monoclinic ordered Al1.5Ga0.5Se3 in Cm, monoclinic, -1.5% biaxial strain parallel to (001) by GGA-PBEsol => volume 27 Å³ per atom
tetragonal ZnCrTa2 in P4/mmm, tetragonal by HSE06 hybrid DFT => volume 15 Å³ per atom
tetragonal Be4CsSb3 in P4/mmm, tetragonal by DFT-LDA => volume 22 Å³ per atom
tetragonal Ir6RuHf in P4/mmm, tetragonal by HSE06 hybrid DFT => volume 15 Å³ per atom
PbTi15O32 in P-4m2 by r2SCAN meta-GGA => volume 12 Å³ per atom
cubic AlFe4Co8Si3 in Pm-3m, cubic, +3% biaxial strain parallel to (001) by PET-OMat-S (machine-learned potential) => volume 11 Å³ per atom
orthorhombic PtCsTe in Pnma, orthorhombic by r2SCAN meta-GGA => volume 36 Å³ per atom
K2TlRuBr6 in P-1 by r²SCAN+rVV10 => volume 32 Å³ per atom
monoclinic GaAl2Zn6V3 in C2/m, monoclinic, P = 4 GPa by GGA-PBEsol => volume 13 Å³ per atom
cubic OsVLiGe in F-43m, cubic by DFT-LDA => volume 13 Å³ per atom
orthorhombic zinc orthotitanate (Zn2TiO4) in Imma, orthorhombic by GGA-PBEsol => volume 11 Å³ per atom [observed: Zn2TiO4 (P4322): volume 10.81 Å³/atom (diffraction)]
tetragonal Ag3Au4 in I4/mmm, tetragonal by GGA-PBEsol => volume 17 Å³ per atom
tetragonal ordered Mg0.2Zn0.8O in I4/mmm, tetragonal, -0.75% biaxial strain parallel to (100) by r2SCAN meta-GGA => volume 10 Å³ per atom
tetragonal Co9CaSi4 in I4/mcm, tetragonal by r2SCAN meta-GGA => volume 12 Å³ per atom
tetragonal PtMn3N in P-4m2, tetragonal by DFT-LDA => volume 11 Å³ per atom [observed: PtMn3N (Pm-3m): volume 12.53 Å³/atom (diffraction)]
trigonal Mo3I8 in P-3m1, trigonal by r²SCAN+rVV10 => volume 34 Å³ per atom
monoclinic molybdenum diphosphide (MoP2) in C2/m, monoclinic, +2.4% strain applied along the [001] axis by r²SCAN+SOC => volume 15 Å³ per atom
tetragonal WTa4C4 in I4/m, tetragonal by r2SCAN meta-GGA => volume 12 Å³ per atom
Sn2Si3Ge3 in Pm, +2% uniaxial strain along [001] by r2SCAN meta-GGA => volume 25 Å³ per atom
NaCeP2Se6 in P21/c by r²SCAN0 => volume 26 Å³ per atom [observed: volume 25.52 Å³/atom (293 K, diffraction)]
monoclinic Ca2Sr5Ba4 in C2/m, monoclinic by r2SCAN meta-GGA => volume 58 Å³ per atom
monoclinic CdAu3Li in C2/c, monoclinic by r2SCAN meta-GGA => volume 17 Å³ per atom
triclinic Cu2Ge2Te3 in P1, triclinic by r²SCAN+rVV10 => volume 26 Å³ per atom
Ca2La3Pt2 in C2/m by r2SCAN meta-GGA => volume 32 Å³ per atom
tetragonal SnTiFeO6 in P4_2nm, tetragonal by r²SCAN+U+rVV10 => volume 11 Å³ per atom
rhombohedral hafnium(IV) nitride (Hf3N4) in R-3m, rhombohedral by r2SCAN meta-GGA => volume 12 Å³ per atom [observed: Hf3N4 (I-43d): volume 10.75 Å³/atom (diffraction)]
tetragonal CuAuSrSi2 in I-4m2, tetragonal, +0.8% strain applied along the [001] axis by MS0 => volume 18 Å³ per atom
monoclinic Zn2Pd8Ti in C2/m, monoclinic by r2SCAN meta-GGA => volume 15 Å³ per atom
hexagonal NiFe3 in P6_3/mmc, hexagonal, P = 8 GPa by GGA-PBEsol => volume 10 Å³ per atom
orthorhombic CuUKS3 in Cmcm, orthorhombic, +0.5% strain applied along the [001] axis by GGA-PBEsol => volume 23 Å³ per atom [observed: unstrained CuUKS3 (Cmcm): volume 23.66 Å³/atom (293 K, diffraction)]
cubic GaZnScCa in F-43m, cubic by r2SCAN meta-GGA => volume 21 Å³ per atom
cubic VAg3Se4 in P-43m, cubic by PET-MAD-S 1.6+D3(BJ) (machine-learned potential) => volume 29 Å³ per atom